hexagonal NiO3Sr (P6_3mc); rSCAN; calculated smallest direct gap 1.744 eV
monoclinic F8GeSn2 (C2/m); r2SCAN+rVV10 shifted to the HSE06 gap; zero-frequency electronic refractive index 1.67; electronic dielectric constant 2.79; real part of the complex refractive index at 589 nm 1.70; zero-frequency electronic birefringence Δn(0) 0.058; birefringence at 589 nm 0.072; ν_d 27
rhombohedral Ba3Mg2Sr2 (R-3m); r2SCAN; unscreened plasma frequency 1.42 eV; rms Fermi velocity ⟨v_F²⟩^(1/2) 1.87 ×10⁵ m/s; ρ·λ 49.8 ×10⁻¹⁶ Ω m²; smallest intraband plasma frequency 1.37 eV; largest principal plasma frequency 1.53 eV; product of resistivity and electron mean free path along the most favourable axis 44.6 ×10⁻¹⁶ Ω m²
glassy Hf2Si2N2O5, Cu interstitial, site-averaged; r2SCAN (remark: the same calculation in HSE06 failed its lab check in oxides; a learned potential made the glass); E(3+/2+) - E_VBM -0.05 eV; E(2+/+) - E_VBM 0.38 eV; E(+/0) - E_VBM 2.69 eV; E(0/-) - E_VBM 2.44 eV; E(3+/+) - E_VBM 0.17 eV; E(+/-) - E_VBM 2.57 eV
monoclinic Al2Cu2SeTe3 (C2); PBEsol; hole effective mass (harmonic mean over directions) 0.244 m_0
tetragonal Ga2S4Te (I4/m); HSE06; calculated smallest valence-to-conduction band separation at the same k-point 3.03 eV; calculated E_g^SOC 2.60 eV; calculated min. direct gap (incl. SOC) 2.91 eV
orthorhombic CsNaO3Ti (Cmcm), Na-on-Ti antisite, optimal growth conditions for forming the defect; r2SCAN with HSE06 band edges (remark: further charges may be stable); formation energy in the 0 charge state with the Fermi level at the valence band maximum 3.09 eV; formation energy in the -1 charge state with the Fermi level at the valence band maximum 4.88 eV; formation energy in the -2 charge state with the Fermi level at the valence band maximum 7.15 eV; formation energy in the -3 charge state with the Fermi level at the valence band maximum 10.68 eV
ZrW2O8 (P213), Zr on W's site, site 4a at 0.85 0.85 0.85; r2SCAN with HSE06 band edges; number of unpaired electrons (q = +3) 1; number of unpaired electrons (q = +2) 0.00; number of unpaired electrons (q = +1) 1; number of unpaired electrons (q = 0) 0.00; number of unpaired electrons (q = -2) 0.00
orthorhombic I2Li4MgSiTe4 (C222); HSE06; calculated band gap 2.25 eV
SrSb2Te4 (Cmcm), 121Sb Mössbauer spectrum; r2SCAN+rVV10; Sb isomer shift relative to InSb -6.50 mm/s; Sb quadrupole coupling constant 1.87 mm/s; principal EFG component V_zz at the Sb site -4.26 ×10²¹ V/m²; Sb quadrupolar asymmetry parameter η_Q 0.08
cubic HfMgPd2 (Fm-3m); r2SCAN; single-crystal elastic constant C11 183 GPa; single-crystal elastic constant C12 119 GPa; single-crystal elastic constant C44 56.7 GPa
rhombohedral RbS2Y (R-3m); r2SCAN with spin–orbit coupling; r2SCAN E_g w/ SOC 2.66 eV [measured: RbS2Y (R-3m): band gap 4.04 eV (doped, band edge in photoluminescence excitation)]
wurtzite ZnO (P63mc), Ga on Zn's site next to N on O's site; r2SCAN; minimum computed energy of the pair at 3.23 Å relative to the pair at its shortest separation (total charge 0) 0.48 eV; minimum computed energy of the pair at 3.79 Å relative to the pair at its shortest separation (total charge 0) 0.51 eV; minimum computed energy of the pair at 4.57 Å relative to the pair at its shortest separation (total charge 0) 0.54 eV
orthorhombic Mg3O4Zn (Cmmm), Cl replacing O, Wyck. 4h, x/a = 0.25, y/b = 0, z/c = 0.5; r2SCAN with HSE06 band edges; E(+/0) - E_VBM 5.26 eV; E_CBM - E(+/0) 0.03 eV
monoclinic N3ScW (C2/c); r2SCAN; density 6.44 g/cc; cohesive energy (E_coh) 6.41 eV/atom
monoclinic Br6InPuTl2 (P2_1/c); r2SCAN+U; site-resolved magnetic moment (Pu) 4.81 μ_B
rhombohedral C2GeSi7 (R3m); MACE-MPA-0 (machine-learned potential); mean atomic volume 16.6 A^3/atom
Ti3C2Bi (P63/mmc), (0001) surface; r2SCAN+rVV10; specific surface energy 0.76 J m⁻²
largely disordered NbTl on amorphous Al2O3 with 4.5 O/nm² between them; r2SCAN (remark: a learned potential made the glass); electrode work function (WF) after interface cleavage 4.286 eV
orthorhombic Fr3MnO4 (Imm2); r2SCAN+U+rVV10; abs(m_spin) on Mn (SOC) 1.56 μ_B
orthorhombic Au2Ca3Sr (Pmc2_1); r2SCAN; light transmittance τ_v of a 10 nm layer 44 %; hyperbolic spectral bandwidth Δ(ħω) 0.00 eV; mean imaginary dielectric constant ε₂ due to interband transitions at wavelengths of 800 to 2500 nm 30
Cs3Cd2Br3Cl4 (Immm); r2SCAN+rVV10; E above hull 24 meV per atom; cohesive energy (E_coh) 3.00 eV/atom; density 4.19 g/cc
Mn3NiRh2As3 (Amm2); r2SCAN; Mn 3d projected DOS at the Fermi level (states/eV per Mn atom) 0.31; Ni 3d projected DOS at the Fermi level (states/eV per Ni atom) 0.48; Rh 4d projected DOS at the Fermi level (states/eV per Rh atom) 0.54; As 4s projected DOS at the Fermi level (states/eV per As atom) 0.041; As 4p projected DOS at the Fermi level (states/eV per As atom) 0.29
cubic AsB, Be–Si complex (Be_B–Si_B); HSE06; E_b (Fermi energy at the valence band edge, positive = bound) 0.49 eV; E_b (Fermi energy at mid-gap, positive = bound) 0.49 eV; E_b (Fermi energy at the conduction band edge, positive = bound) 0.49 eV; E_b (neutral pair from neutral constituents, positive = bound) 2.32 eV